DFT results

PET-OMAD-S+D3(BJ) (machine-learned potential) predicts that β-V2O5 (P21/m) (+2.4% biaxial strain in the (001) plane, other dimensions held) (remark: without LO-TO splitting) has an ω_max(Γ) of 1072 cm^-1. As measured, unstrained V2O5 (P21/m) has a highest zone-centre phonon of 1017 cm⁻¹ (powder, Raman spectroscopy).

HSE06+D3 predicts that tetragonal carbon dioxide (#136) (remark: without LO-TO splitting) has an ω_max(Γ) of 2431 cm^-1. Experiment gives CO2 (alpha-CO2 (cubic), Pa-3) a highest zone-centre phonon of 2344 cm⁻¹ (film, 65 K, infrared transmission spectroscopy).

r2SCAN meta-GGA predicts that cubic Ni7Ge (#225) (+3.6% biaxial strain in the (001) plane) (remark: without LO-TO splitting) has an ω_max(Γ) of 296 cm^-1.

r2SCAN meta-GGA gives double perovskite NaSm2IrO6 (remark: without LO-TO splitting) an ω_max(Γ) of 687 cm^-1.

r2SCAN+rVV10 predicts that trigonal RbKHg2As2 (#164) (remark: without LO-TO splitting) has an ω_max(Γ) of 153 cm^-1.

GGA-PBEsol predicts that tetragonal Hf4Ru3Zn (#123) (remark: without LO-TO splitting) has an ω_max(Γ) of 206 cm^-1.

GGA-PBEsol predicts that rhombohedral Ge3Si4C7 (#160) (remark: without LO-TO splitting) has an ω_max(Γ) of 902 cm^-1.

r2SCAN meta-GGA gives CaYZn2Ge2 (P-3m1) (on the lattice of CaYCu2Ge2) (remark: doubtful: it relaxed to a cell whose proportions differ from the given one's by over 8%; without LO-TO splitting) an ω_max(Γ) of 276 cm^-1.

GGA-PBEsol predicts that cubic Mn3Ir (#223) (remark: not the ground state; without LO-TO splitting) has an ω_max(Γ) of 309 cm^-1.

r2SCAN meta-GGA predicts that CsKAuAs (Ama2) (on the lattice of RbKAuAs) (remark: without LO-TO splitting) has an ω_max(Γ) of 215 cm^-1.

HSE06+D3(BJ) predicts that trigonal Hf2PtS5Se (#156) (+1% uniaxial strain along [1-100]) (remark: without LO-TO splitting) has an ω_max(Γ) of 356 cm^-1.

DFT-LDA gives tetragonal Ba2Sc2O5 (#123) (at 6 GPa) (remark: without LO-TO splitting) an ω_max(Γ) of 809 cm^-1.

rev-vdW-DF2 gives GaAlO2 (R-3m) (+2.4% uniaxial strain along [1-100]) (remark: without LO-TO splitting) an ω_max(Γ) of 685 cm^-1.

r2SCAN meta-GGA predicts that tetragonal SrNiSn3 (#107) (remark: without LO-TO splitting) has an ω_max(Γ) of 216 cm^-1.

GGA-PBEsol gives cubic cesium tetrathioarsenate (#217) (remark: without LO-TO splitting) an ω_max(Γ) of 375 cm^-1.

PET-OMAD-S (machine-learned potential) gives trigonal HfMo2Si2C5 (#156) (remark: without LO-TO splitting) an ω_max(Γ) of 806 cm^-1.